| Compound | Symmetry | System | Method | Result | lab value |
|---|---|---|---|---|---|
| A15 V3Pb | Pm-3n | - | r²SCAN | lowest optical phonon at the zone centre (negative if imaginary) 66.67 cm⁻¹ | - |
| CdO4Zn3 | R3m, #160 | - | GGA-PBEsol | lowest optical phonon at the zone centre (negative if imaginary) 40.74 cm⁻¹ | - |
| MgZn2Se3 | I-4m2 | - | GGA-PBEsol | lowest optical phonon at the zone centre (negative if imaginary) 58.11 cm⁻¹; mean electronic relative permittivity 6.394; mean lattice thermal conductivity at 300 K 11.86 W/(m K); lattice thermal conductivity across the c axis at 300 K 13.23 W/(m K); mean lattice thermal conductivity at 300 K with a single isotope of each element 12.36 W/(m K); long-wavelength refractive index (mean over directions) 2.529 | MgZn2Se3 (alloy, P63mc): thermal conductivity = 2.287 W/(m K) (295 K, photopyroelectric calorimetry) |
| LaRh2Si2C | I4/mmm | on the lattice of LaRh2Si2N | r²SCAN | lowest optical phonon at the zone centre (negative if imaginary) 104.4 cm⁻¹ | - |